Calculated properties

With r2SCAN, we obtain for the (201) surface plane of ordered Mg₀.₈Zn₀.₂O (C2/m) (terminated by half a layer of Zn over O, from the bulk band edges) a valence band maximum below the vacuum level of 5.29 eV. With strained cells' stresses (r2SCAN), we obtain for SrPt₂As₂ (P2₁/c) (temperature: 600, bands: hse06, carriers: electrons, doping: 19) a longitudinal modulus M passed to AMSET of 134 GPa. Calculations on the point defect C_P in K₅AuP₂ (P6₃/mmc) with r2SCAN+rVV10 with HSE06 band edges yield a number of unpaired electrons in the +1 charge state of 2 and a number of unpaired electrons in the 0 charge state of 1. With r2SCAN, we obtain for CaIrO₃ (calcium iridate) (R-3) a volume of 12.6 Å^3/atom. Measurements on CaIrO3 (Cmcm) find a volume of 11.34 Å³/atom (298 K, diffraction). With r2SCAN+rVV10, we obtain for AgCuIn2Te4 (I-4) (at 300 K) a cutoff frequency for 50% of the phonon heat transport of 22 1/cm and a cutoff frequency for 90% of the phonon heat transport of 58 1/cm. With r2SCAN, we obtain for Ti₄Ir₅Cu (P4/mmm) a mean atoms-in-molecules (AIM) charge on Ti of 1.59 e, a mean atoms-in-molecules (AIM) charge on Ir of -1.30 e and a mean atoms-in-molecules (AIM) charge on Cu of 0.18 e. Calculations on La₄Pd₂O (I4/mmm) with r2SCAN yield an average imaginary part of the interband relative permittivity (800–2500 nm) of 24. Calculations on Cs₃OCl (Pnma) with r2SCAN yield a compression modulus of 16 GPa. Calculations on Ca₆CuZn (I4/mmm) with r2SCAN yield a rigidity modulus of 14.0 GPa, a Young's modulus (Y) of 35.1 GPa, a Poisson coefficient of 0.26, a crystal density of 2.35 g cm⁻³, a bulk modulus (K) of 24.1 GPa and a universal anisotropic index of 0.21. With HSE06, we obtain for Ce₂NpHfN₆ (P2₁/c) a calculated E_gap of 2.05 eV. With r2SCAN, we obtain for Y2RuIr3Ga4 (P-4m2) a number of 4d electrons per yttrium atom in filled states of 1.8, an yttrium 4d band centre (filled states only, Fermi level at zero) of -2.78 eV, a number of 4d electrons per ruthenium atom in filled states of 7.5, a ruthenium 4d band centre (filled states only, Fermi level at zero) of -1.83 eV, a number of 5d electrons per iridium atom in filled states of 8.1 and an iridium 5d band centre (filled states only, Fermi level at zero) of -2.64 eV. Calculations on Ca₄EuO(BO₃)₃ (europium calcium oxyborate) (Cm) with r2SCAN yield a site-resolved magnetic moment (Eu) of 5.93 μB. Calculations on BaSiP₂ (C2/c) (at 300 K) with r2SCAN+rVV10 yield a lattice contribution to the thermal conductivity along a within one grain of size 100 nm of 1.1 W/(m K), an intragrain lattice thermal conductivity along b for a grain size of 100 nm of 1.1 W/(m K) and a lattice thermal conductivity along the c axis within a single 100 nm grain of 0.50 W/(m K). Calculations on Zr₈ON₂ (C2/m) with r2SCAN yield a crystal density of 6.66 g cm⁻³. With r2SCAN, we obtain for Cm(OH)₂Cl (P2₁/m) a Vzz at the Cl nucleus of 2.74 ×10²¹ V/m², an electric field gradient asymmetry η at the chlorine nucleus of 0.86, a Cl quadrupolar coupling constant CQ (absolute value) of 5.41 MHz and a highest nuclear quadrupole resonance frequency of chlorine of 3.02 MHz. With r2SCAN+rVV10, we obtain for Ta₂O₄Se (I4₁/amd) (no spin) a crystal density of 8.50 g cm⁻³ and an atomisation energy per atom of 7.07 eV/atom. With HSE06 with spin–orbit coupling, we obtain for hole transport in BiSe₂ (bismuth diselenide) (C2/m) a peak τ-scaled power factor σS²/τ at 300 K of 26 ×10¹⁰ W/(m K² s), a peak τ-scaled power factor σS²/τ at 600 K of 52 ×10¹⁰ W/(m K² s) and a peak τ-scaled power factor σS²/τ at 900 K of 73 ×10¹⁰ W/(m K² s). Calculations on Mo5CrSi2 (P-4m2) with r2SCAN yield an average spin moment ms per Cr site including the moments it induces of 0.74 μB. Calculations on the point defect Dy_Ba in Ba₂GaNbO₆ (Fm-3m) with r2SCAN with HSE06 band edges (remark: further charges may be stable) yield a zero-phonon line for hole capture in charge state 0 of 4.02 eV, a relaxation energy for hole capture in charge state 0 of 0.94 eV, an average phonon energy ⟨ħω⟩ for hole trapping at a defect of charge 0 of 75 meV, a classical barrier ΔEb for non-radiative hole capture in the 0 charge state of 2.53 eV, an emission maximum assuming radiative hole capture by a center of charge 0 of 3.08 eV and an emission bandwidth at 300 K for hole capture by a center of charge 0 of 0.66 eV. Calculations on MnFe₂TiO₆ (R3) (start: r²SCAN) with spin-polarised G₀W₀@r2SCAN (with r2SCAN+U's spin-orbit coupling added) yield a G0W0 quasiparticle band gap including spin-orbit coupling (r2SCAN starting point) of 1.50 eV, an energy separation between spin-up and spin-down conduction band minima from single-shot GW on r2SCAN with SOC of 1.16 eV and a spin-orbit-corrected offset of the lowest empty d level above EC in single-shot GW starting from r2SCAN of 0.00 eV. With r2SCAN, we obtain for Co₅AuS₈ (F-43m) an interband ε2 at 3 eV of 10 and an interband ε2 at 5 eV of 4.9. Calculations on W₂NbSi₆ (Fmmm) with PET-OMAD-S (machine-learned potential) yield a minimum optical phonon frequency ω_min at the Γ point (imaginary modes negative) of 134.9 1/cm. With HSE06, we obtain for KBiMo₂O₈ (P-3m1) a calculated E_gap of 4.57 eV. Calculations on FrNaTe (P4/nmm) with r2SCAN+rVV10 yield a me* of 0.22 m_e. With r2SCAN+rVV10, we obtain for CaF₂(111) [Fm-3m] covered by Lu(0001) [P6₃/mmc] (remark: this method failed a lab check: work of separation) an interface separation energy of 0.844 J/m². With r2SCAN+rVV10, we obtain for a-(TiO₂)₀.₄₇₉(Ta₂O₅)₀.₂₂₇(ZrO₂)₀.₂₉₄ (remark: a learned potential made the glass) a Cahill-Pohl lower limit to the thermal conductivity at 300 K of 0.93 W/(m K), a high-T Cahill-Watson-Pohl minimum thermal conductivity of 1.0 W/(m K), a longitudinal sound speed cL of 4.91 km/s and a shear sound velocity of 2.61 km/s. Calculations on B₄C (boron carbide) (Cm) with r2SCAN yield a volume of 7.2 Å^3/atom. Calculations on the point defect V_O in Ca₂MgO₃ (P-3m1) (site 2d at 1/3 2/3 0.85) with r2SCAN with HSE06 band edges (remark: further charges may be stable) yield an emission FWHM at 300 K for electron capture in charge state +2 of 0.61 eV. Calculations on Ni₄Au₂Sn₇ (C2/m) with r2SCAN yield a compression modulus of 104 GPa. Calculations on the point defect Oᵢ in ordered Ba₀.₂₅Sr₀.₇₅O (Cmmm) with HSE06 (remark: further charges may be stable) yield a (2-/0) CTL above the VBM of 2.67 eV and a (2-/0) CTL below the CBM of 1.50 eV. With r2SCAN+U, we obtain for ZnMnCr₂O₆ (R3) (at 300 K) a median heat-carrier MFP of 95 nm, a thermal-conductivity-weighted median phonon group velocity of 4.1 km/s and a median τ of heat-carrying phonons of 18 ps. Calculations on the point defect V_Sb in Ba₃MgSb₂O₉ (P6₃/mmc) with r2SCAN with HSE06 band edges yield a (-/0) CTL above the VBM of 1.87 eV, a (-/0) CTL below the CBM of 2.95 eV, a (2-/-) CTL above the VBM of 2.57 eV, a (2-/-) CTL below the CBM of 2.24 eV, a (5-/4-) CTL above the VBM of 3.11 eV and a (5-/4-) CTL below the CBM of 1.71 eV.